r2SCAN+rVV10 predicts that monoclinic CH4LiO3P in P2_1/c has a B/G ratio of 2.31, a speed of sound (longitudinal) of 4.26 km/s, a S-wave velocity VS of 2.23 km/s, a Debye velocity of 2.49 km/s, a Debye temperature TD of 349 K and a minimum lattice thermal conductivity of 1.1 W/m·K. rVV10 predicts that W substituting for Mo in MoVSe2Te2 in P3m1 (1 in 4) has an electronic DOS in a window of about ±0.4 eV centered on the Fermi energy of 0.301 states/eV per atom, a near-EF spin polarization of -25.76 %, a total spin magnetic moment of the cell of 3.446 Bohr magnetons and a maximum site-projected spin moment of 0.865 Bohr magnetons. r2SCAN predicts that Sr2CuGe2 in C2/m has an elastic stiffness constant C11 of 79.2 GPa, an elastic stiffness constant C12 of 31.6 GPa, an elastic stiffness constant C13 of 24.7 GPa, an elastic stiffness constant C22 of 85.8 GPa, an elastic stiffness constant C23 of 36.2 GPa and an elastic stiffness constant C33 of 90.1 GPa. r2SCAN predicts that triclinic Al4GaCu7 in P-1 has a D(EF) of 0.19 per eV per atom. r2SCAN+rVV10 predicts that monoclinic Tl2TeF in C2/m has an energy above the convex hull of 59 meV/atom, a cohesive energy Ec of 3.05 eV/atom, a volumetric mass density of 7.98 g/cm³ and a formation enthalpy with spin-orbit coupling of -0.951 eV/atom. r2SCAN+U+rVV10 gives monoclinic CrTlRb2Br6 in P2_1/c a maximum spin moment within an atomic sphere of 2.94 Bohr magnetons and an energy of the lowest competing magnetic order relative to the lowest altermagnetic order of -2.6 meV per magnetic atom. r2SCAN gives orthorhombic RuBiY2O8 in Cmmm a magnitude of the spin contribution to the ruthenium magnetic moment in the presence of SOC of 0.56 Bohr magnetons. r2SCAN+U with the gap of HSE06, with independent particles predicts that trirutile VTa2O6 has an Im(ñ) of the film at 193 nm of 1.19 and a n (film, λ = 193 nm) of 2.45. r2SCAN with HSE06 band edges gives lithium incorporated on the calcium sublattice (LiCa) in two-layer pseudowollastonite (monocalcium silicate) in C2/c (site 8f at 0.09 0.24 0.5) (remark: further charges may be stable) a zero-phonon line for electron capture in charge state 0 of 4.69 eV, a reorganisation energy λ for electron capture by a centre of charge 0 of 1.65 eV, an average phonon energy ⟨ħω⟩ for electron trapping at a defect of charge 0 of 72 meV, a classical nonradiative multiphonon (NMP) barrier for electron capture in charge state 0 of 1.40 eV, a luminescence peak if a centre of charge 0 captures an electron radiatively of 3.04 eV and an emission FWHM at 300 K for electron capture in charge state 0 of 0.86 eV. r2SCAN+rVV10 gives NaBrO2·3H2O in P-1 a Br quadrupolar coupling magnitude of 795 MHz and a highest Br NQR frequency of 407 MHz. HSE06+D3 predicts that orthorhombic Sb2O7Se2 in Imm2 has a net spin moment of 0.00 μB/atom. r2SCAN predicts that half-Heusler PtMgSb in F-43m has an rms atomic displacement of magnesium per Cartesian direction at 0 K of 0.057 angstrom, an rms atomic displacement of platinum per Cartesian direction at 0 K of 0.033 angstrom and an rms atomic displacement of antimony per Cartesian direction at 0 K of 0.035 angstrom. PBEsol gives hexagonal Sc2AsSb in P6_3/mmc (remark: without LO-TO splitting) a top zone-centre optical mode of 268 1/cm. r2SCAN+rVV10 predicts that monoclinic Ba6SbI5 in C2/m has a plasma energy of 3.59 eV, a vF,rms of 6.27 ×10⁵ m/s, an electrical resistivity times electron MFP of 25.1 ×10⁻¹⁶ Ω m², a minimum plasma frequency of 3.54 eV, a largest principal value of ωp of 3.67 eV and a ρ × λ (best axis) of 24.1 ×10⁻¹⁶ Ω m². r2SCAN gives the (001) surface plane of orthorhombic Pd3Y4Ge in Pmm2 (Y termination above Ge and, on the other side, Y termination above Pd, Pd, Y and Y) an avg. surface energy γs of 0.93 J/m² and a mean tensile surface stress averaged over in-plane directions of 1.1 N/m. r2SCAN predicts that trigonal In4NP2Sb in P3m1 (P3m1 order with 40% unlike pairs) has a cell volume per atom of 25.1 Å3/atom. r2SCAN predicts that zinc-blende carborundum (-0.5% biaxial strain in the (111) plane) (remark: without LO-TO splitting) has a top zone-centre optical mode of 809 1/cm. Measurements on unstrained SiC (3C (zinc blende), F-43m) find a highest zone-centre phonon of 797.5 cm⁻¹ (292 K, FTIR reflectance). r2SCAN predicts that neutral scandium on the rhodium site (ScRh) in trigonal Ga3PdRh2Sc3 in P31m (27-atom cell) has an average outward relaxation of the first-neighbor shell around the defect of 0.147 angstrom and a maximum host-atom displacement of 0.405 angstrom. r2SCAN+rVV10 predicts that orthorhombic AuTlBr3 in Cmc2_1 has a computed band-gap energy of 0.00 eV. r2SCAN+rVV10 with HSE06 band edges predicts that Mg on Dy's site in NaDySe2 in R-3m (remark: further charges may be stable; 4f levels left out) has a charge-state transition level (0/−1) referenced to the VBM of 0.30 eV and a charge-state transition level (0/−1) under the CBM of 2.31 eV. r2SCAN predicts that cubic ZnIr7 in Fm-3m (remark: metallic, and in good metals electrons carry most of the heat) has an electronic thermal conductivity from the Wiedemann–Franz law at 300 K of 73 W/m·K, a B/G ratio of 1.90, a speed of sound (longitudinal) of 5.28 km/s, a S-wave velocity VS of 2.93 km/s, a Debye velocity of 3.27 km/s, a Debye temperature TD of 402 K and a minimum lattice thermal conductivity of 1.1 W/m·K. r2SCAN with HSE06 band edges predicts that magnesium incorporated on the yttrium sublattice (MgY) in monoclinic Sc3YSe6 in P2_1/m (in the growth that favours it most) has a midgap formation energy of 0.62 eV. r2SCAN predicts that tetragonal Al4CuPt3Th2 in P-4m2 has a plasma energy of 4.05 eV, a vF,rms of 4.55 ×10⁵ m/s, an electrical resistivity times electron MFP of 14.5 ×10⁻¹⁶ Ω m², a minimum plasma frequency of 2.22 eV, a largest principal value of ωp of 4.70 eV and a ρ × λ (best axis) of 10.9 ×10⁻¹⁶ Ω m². r2SCAN predicts that MoIr3Al2 in P4/mmm has a bulk elastic modulus of 279 GPa. r2SCAN predicts that rhombohedral ScLu3O6 in R-3 (at 300 K) has a 50% thermal conductivity accumulation frequency of 55 1/cm and a 90% thermal conductivity accumulation frequency of 102 1/cm. r2SCAN predicts that PuB6 in Pm-3m has a Pu 6d orbital occupancy per atom of 1.6, a mean energy of the filled plutonium 6d states measured from the Fermi level of -5.56 eV, a Pu 5f orbital occupancy per atom of 5.6, a mean energy of the filled plutonium 5f states measured from the Fermi level of -0.84 eV, a B 2p orbital occupancy per atom of 2.4 and a mean energy of the filled boron 2p states measured from the Fermi level of -5.66 eV. r2SCAN gives the 237Np Mössbauer spectrum of Sr4PaNp3N8 in R-3m a δ(Np) relative to NpAl2 of -5 mm/s. r2SCAN gives orthorhombic AlZn2CuIr2Zr3 in Amm2 an optical reflectivity R at 450 nm of 53 %, an optical reflectivity R at 550 nm of 57 %, an optical reflectivity R at 633 nm of 56 % and an optical reflectivity R at 650 nm of 57 %. r2SCAN with HSE06 band edges predicts that ScB2/6H-SiC(0001) (remark: this method failed its lab check) has a barrier height ΦBn of 0.97 eV and a barrier height ΦBp of 1.94 eV. r2SCAN+U+rVV10 predicts that orthorhombic CoRb2Br4 in Pnma has a Bader partial charge averaged over Rb sites of 0.86 e, a Bader partial charge averaged over Co sites of 1.06 e and a Bader partial charge averaged over Br sites of -0.70 e. r2SCAN+rVV10 predicts that monoclinic FeK3Se3 in P2_1/c has an energy above the convex hull of 0.0 meV/atom, a cohesive energy Ec of 3.38 eV/atom and a volumetric mass density of 3.26 g/cm³. r2SCAN+rVV10 gives Li3Ce3PaSe8 in R-3m a site-resolved magnetic moment (Ce) of 1.01 Bohr magnetons and a site-resolved magnetic moment (Pa) of 0.93 Bohr magnetons.